Calculated properties

| crystal | space group | theory | r2SCAN gap with SOC [eV] | experimental value |
|---|---|---|---|---|
| C12H12CoS | C2 | r2SCAN+SOC | 1.31 | - |
| tetragonal CdZnSi2As4 | I-4 | r2SCAN+SOC | 1.24 | - |
| orthorhombic Bi3SbO7 | C2221 | r2SCAN+SOC | 2.07 | Bi3SbO7 (P-1): band gap 2.71 eV (powder, UV-vis diffuse reflectance) |
| monoclinic HgSO4·3H2O | Cc | r2SCAN+SOC | 3.16 | - |
| triclinic C12H15Br3 | P-1 | r2SCAN+SOC | 3.31 | - |
| β-Ag3VO4 | - | r2SCAN+SOC | 0.83 | - |
| orthorhombic Ag2GeTe2Se | Cmc21 | r2SCAN+SOC | 0.17 | - |
| monoclinic CaSn3S4 | Pm | r2SCAN+SOC | 0.52 | - |
| monoclinic CsHS2O6F2 | C2/c | r2SCAN+SOC | 6.64 | - |
| AgSc5S8 | F-43m | r2SCAN+SOC | 1.69 | - |
| orthorhombic K3NaSe2 | Ibam | r2SCAN+SOC | 2.52 | - |
| RbNaSn2As2 | P3m1 | r2SCAN+SOC | 0.64 | - |
| Nb3SI3Br4 | P3m1 | r2SCAN+SOC | 0.83 | - |
| RbCd2Cl5 | Cmcm | r2SCAN+SOC | 3.49 | - |
| Tl3BiPa2O9 | P-3m1 | r2SCAN+SOC | 1.47 | - |
| orthorhombic TlBi3O4Br2 | Amm2 | r2SCAN+SOC | 1.60 | - |
| monoclinic InGaAl2S6 | C2/c | r2SCAN+SOC | 1.84 | - |
| cubic BaZr3O4F6 | Fm-3m | r2SCAN+SOC | 4.96 | - |
| rhombohedral AgPF6 | R-3m | r2SCAN+SOC | 3.98 | - |
| orthorhombic LaNb2O6Cl | Pnma | r2SCAN+SOC | 3.22 | - |
| Cu2ZrSe2S | C2/m | r2SCAN+SOC | 0.57 | - |
| monoclinic Lu2Br3 | C2/m | r2SCAN+SOC | 0.90 | - |
| trigonal Ca2AsP | P3m1 | r2SCAN+SOC | 0.13 | - |
| trigonal Bi2O3 | P-3m1 | r2SCAN+SOC | 1.14 | Bi2O3 (α, monoclinic, P21/c): band gap 2.8 eV |
| YPTe | Pnma | r2SCAN+SOC | 0.09 | - |
| tetragonal Ba2CaO2Cl2 | I4/mmm | r2SCAN+SOC | 3.63 | - |
| C12H7LaN2O7 | Cc | r2SCAN+SOC | 2.37 | - |
| monoclinic MgGa2F6 | C2/c | r2SCAN+SOC | 4.65 | - |